DFT results

| Compound | Space group | Case | Method | Remark | Result | experimental value |
|---|---|---|---|---|---|---|
| In4Se3 | Pnnm | - | HSE06 | - | calculated band-gap energy 0.69 eV | band gap 0.65 eV (approximate) |
| glassy germanium-tellurium-selenium (16 at.% Ge, 9 at.% Te and 75 at.% Se) | - | - | r2SCAN with HSE06's shift | a learned potential made the glass | refractive index at a wavelength of 1550 nm 2.704 | - |
| Sn2Ge3Se4Te | Cm | (010) surface, 8.2 Å film | PBEsol | - | surface EA 4.10 eV | - |
| olivine FeLiPO4 | - | - | BLYP | - | enthalpy of formation -2.00 eV/atom | formation enthalpy -1616 kJ/mol (high-temperature drop calorimetry) |
| Ga4BiAs3 | Amm2 | - | r2SCAN+rVV10 | without LO-TO splitting | ω_max(Γ) 260 cm⁻¹ | - |
| AgPN2 | I-42d | - | r2SCAN shifted to the HSE06 gap | - | ordinary-ray index of refraction at a wavelength of 589 nm 2.32; n (E ∥ c, λ = 589 nm) 2.27 | - |
| orthorhombic CuSbSe | Pnma | - | r2SCAN | - | stiffness coefficient c11 103 GPa; stiffness coefficient c12 27.1 GPa; stiffness coefficient c13 47.3 GPa; stiffness coefficient c22 97.5 GPa; stiffness coefficient c23 46.0 GPa; stiffness coefficient c33 80.2 GPa | - |
| tetragonal Ta5V3 | P4/mmm | - | PET-OMat-S (machine-learned potential) | - | average volume per atom 16.5 A^3/atom | - |
| Rb2MnF5 | P4/mmm | - | r2SCAN+U | - | stiffness coefficient c11 41.4 GPa; stiffness coefficient c12 5.1 GPa; stiffness coefficient c13 14.8 GPa; stiffness coefficient c33 89.9 GPa; stiffness coefficient c44 12.1 GPa; stiffness coefficient c66 6.0 GPa | - |
| anti-ThCr2Si2-type BiHo2O2 | - | - | r2SCAN | - | reflectance dip wavelength 500 nm; reflectivity at the dip 9 % | - |
| orthorhombic SbSe | Imm2 | - | HSE06 + spin-orbit coupling | - | intrinsic σ/τ along the a axis at 300 K 1.3 ×10¹⁸ per Ω m s; intrinsic σ/τ along the a axis at 600 K 7.3 ×10¹⁸ per Ω m s; intrinsic σ/τ along the a axis at 900 K 19 ×10¹⁸ per Ω m s; intrinsic b-axis conductivity normalised by the relaxation time τ at 300 K 0.29 ×10¹⁸ per Ω m s; intrinsic b-axis conductivity normalised by the relaxation time τ at 600 K 0.83 ×10¹⁸ per Ω m s; intrinsic b-axis conductivity normalised by the relaxation time τ at 900 K 1.7 ×10¹⁸ per Ω m s | - |
| trigonal SrGe4O9 | P321 | CB electrons | r2SCAN + spin-orbit coupling | - | Seebeck coefficient (1e+18 cm⁻³ doping, 900 K) -514 uV/K; Seebeck coefficient (1e+19 cm⁻³ doping, 900 K) -318 uV/K; Seebeck coefficient (1e+20 cm⁻³ doping, 900 K) -141 uV/K | - |
| cubic TlK2AsTe3 | P213 | temperature: 300 | Boltzmann equation in PET-MAD, on a structure that the potential relaxed and DFT didn't | - | mean lattice thermal conductivity κ_L at 300 K (BTE, machine learning potential) 0.21 W m⁻¹ K⁻¹; lattice thermal conductivity (LTC) along the highest-LTC direction, MLFF-based BTE, 300 K 0.21 W m⁻¹ K⁻¹; min. principal κ_L (300 K, BTE, MLIP) 0.21 W m⁻¹ K⁻¹; ratio of κ_L along the most conductive direction to that along the least conductive at 300 K (Boltzmann transport, ML interatomic potential) 1.00; average isotopically pure lattice thermal conductivity at 300 K (BTE, machine-learning potential) 0.21 W m⁻¹ K⁻¹; MLIP-BTE average phonon linewidth normalized by frequency at 300 K 7.69 % | - |
| ZrSe3 | Cmcm | - | r2SCAN + spin-orbit coupling | - | valence-band spin splitting 0.00 meV; VB spin-splitting coefficient α 0.00 eV Å; spin splitting Δ_CB 0.00 meV; conduction-band spin-splitting coefficient α 0.00 eV Å | - |
| rhombohedral CuBaF6 | R-3m | - | r2SCAN | - | average volume per atom 13.8 A^3/atom | - |
| a-Zr0.6Ta0.4O2.2/GaN | - | - | r2SCAN with hybrid band edges | a learned potential made the glass | valence band offset of GaN with respect to Zr0.6Ta0.4O2.2 1.081 eV | - |
| orthorhombic AuGeS | Pmn21 | - | r2SCAN | - | density of states at the Fermi energy including spin-orbit interaction 0.39 per eV per atom | - |
| orthorhombic TaK3S4 | Pnma | - | r2SCAN+rVV10 | - | average partial charge on potassium by Bader partitioning 0.83 e; average partial charge on tantalum by Bader partitioning 2.04 e; average partial charge on sulfur by Bader partitioning -1.14 e | - |
| low-temperature 4H-MnSrO3 | - | - | r2SCAN+U | - | effective mass of electrons along the crystallographic c axis 2.3 m₀; electron mass parallel to the a-axis 4.2 m₀; electron effective mass along b 4.3 m₀ | - |
| tetragonal Fe5B2P | I4/mcm | - | r2SCAN | - | Fe RMS displacement per axis at 0 K 0.039 Å; B RMS displacement per axis at 0 K 0.056 Å; P RMS displacement per axis at 0 K 0.044 Å | - |
| Si(111)–Ni2Si interface, with interfacial As | - | - | r2SCAN with HSE06 band edges | this method failed its lab check | barrier height Φ_Bn -0.01 eV; barrier height Φ_Bp 1.13 eV | - |
| trigonal ZnMg2As2 | P3m1 | - | PET-MAD-S 1.6 (machine-learned potential) | - | enthalpy of formation -0.60 eV/atom | - |
| rhombohedral Mg7Ca2 | R-3m | - | r2SCAN | - | ⟨V_Bader⟩(Ca) 18.4 Å^3; ⟨V_Bader⟩(Mg) 24.6 Å^3 | - |
| hexagonal FeMn3Nb2 | P63/mmc | - | r2SCAN | - | product of resistivity and electron mean free path along the least favourable axis 26.0 ×10⁻¹⁶ Ω m² | - |